{"compound": "Mo0.5W0.5Te2 on PtSTe", "method": "r²SCAN+rVV10 with HSE06 band edges", "remark": "this method failed a lab check: barrier for holes", "valence band offset Ev(PtSTe) − Ev(Mo0.5W0.5Te2) [eV]": 0.001}
{"compound": "tetragonal CdP2", "method": "r²SCAN", "remark": "signs depend on the cell's orientation", "41 component of the linear electro-optic tensor r [pm/V]": 0.09}
{"compound": "C12H24Br2FeN24O6", "space_group": "#2", "system": "(101) slab, outermost layer N (out of 4 N), subsurface H (out of HN2), C, N (out of HNBr) and H, from the bulk band edges", "method": "HSE06", "conduction band minimum below the vacuum level [eV]": 3.71}
{"compound": "TiSb", "space_group": "#63", "method": "r²SCAN", "volume [Å³/atom]": 20.4, "experiment": "TiSb (P63/mmc): volume = 22.91 Å³/atom (diffraction)"}
{"compound": "Ba3S4I2", "space_group": "#15", "method": "r²SCAN and r²SCAN+rVV10", "electronic part of the relative permittivity (εel)": 4.45, "ε_ionic": 4.36, "refractive index n": 2.11, "refractive index anisotropy (Δn)": 0.103, "reflectance R (hν < Eg)": 0.127, "electronic polarizability [Å³ per formula unit]": 37.9}
{"compound": "Mg2BiSbO6", "space_group": "#148", "method": "HSE06", "calculated lowest direct band-gap energy E_dir [eV]": 4.398}
{"compound": "Ti3NiGa2C", "space_group": "#227", "method": "r²SCAN", "NN Ti–C separation [Å]": 2.14, "NN Ni–Ga separation [Å]": 2.46}
{"compound": "Cu2Al3", "space_group": "#164", "method": "PET-OMAD-S (machine-learned potential)", "lowest zone-center optical phonon frequency (negative if imaginary) [cm⁻¹]": 127.8}